First-principles data

| crystal | space group | system | method | remark | result | expt. |
|---|---|---|---|---|---|---|
| PbSe | I4/mmm | - | HSE12 | - | theoretical band gap 1.20 eV | PbSe (Fm-3m): band gap = 0.26 eV (295 K, optical absorption edge) |
| P2/c GdTaO4(010) on Pnma SrGd2O4(100) | - | - | r2SCAN+rVV10 with HSE06 band edges | 4f levels left out | valence offset (film less substrate) -1.78 eV; conduction offset (film less substrate) -1.27 eV | - |
| AgPtAsS2 | Cmc21, no. 36 | - | r2SCAN with spin–orbit coupling | The undoped crystal's own electrons and holes change the coefficient by 10 μV/K or more up to 10¹⁸ per cm³ at 300 K, up to 10¹⁹ at 600 K and up to 10²⁰ at 900 K, and the second set's often at heavier doping and lower temperature too. Those values, of which some even have their sign reversed, hang on the gap, and on giving electrons and holes the same relaxation time. r2SCAN usually makes a gap too narrow. HSE06 gives these bands a gap of 0.69 eV | undoped conductivity over relaxation time (c, 300 K) 0.027 ×10¹⁸ per Ω m s; undoped conductivity over relaxation time (c, 600 K) 0.54 ×10¹⁸ per Ω m s; undoped conductivity over relaxation time (c, 900 K) 2.0 ×10¹⁸ per Ω m s | - |
| Mg-Rh-Pd compound Mg3RhPd | Cmcm, no. 63 | - | r2SCAN | - | wavelength (dip in reflectance) 410 nm; reflectance (dip in reflectance) 46 % | - |
| Sc2CrTeO8 | Cmmm, no. 65 | - | r2SCAN | - | bulk modulus 197 GPa | - |
| Nb-Fe-Co-In compound NbFeCoIn | F-43m, no. 216 | - | r2SCAN | - | interband ε2 (0.5 eV) 49; interband ε2 (0.75 eV) 22; interband ε2 (1 eV) 23; interband ε2 (1.25 eV) 22; interband ε2 (1.5 eV) 24; interband ε2 (2 eV) 22 | - |
| Ba3CuTc2O9 | C2/m | - | HSE06 | - | theoretical least direct gap 0.93 eV | - |
| barium strontium calcium selenide BaSr2CaSe4 | P2/m, no. 10 | 300 K | r2SCAN+rVV10 | - | lattice thermal conductivity (a) 4.7 W/(m K); lattice thermal conductivity (b) 5.3 W/(m K); lattice thermal conductivity (c) 4.7 W/(m K) | - |
| Y-Au-Zn compound Y3Au4Zn2 | Amm2, no. 38 | - | r2SCAN | - | absorption of a small sphere in water (400 to 700 nm) 21 μm²/μm³; absorption of a small sphere in water (700 to 1350 nm) 6.5 μm²/μm³ | - |
| calcium manganese bromide Ca2MnBr6 | C2/m, no. 12 | - | r2SCAN+U+rVV10 | - | mean electron effective mass 2.00 electron masses | - |
| cesium calcium phosphide CsCaP | P4/nmm, no. 129 | - | r2SCAN+D4 | - | static dielectric constant 11.4 | - |
| half-Heusler ScPtSb | - | hole-type charge carriers | HSE06 with spin–orbit coupling | - | Seebeck coefficient at 300 K (doping 1e+18 per cm³) 407 μV/K; Seebeck coefficient at 300 K (doping 1e+19 per cm³) 217 μV/K; Seebeck coefficient at 300 K (doping 1e+20 per cm³) 75 μV/K | - |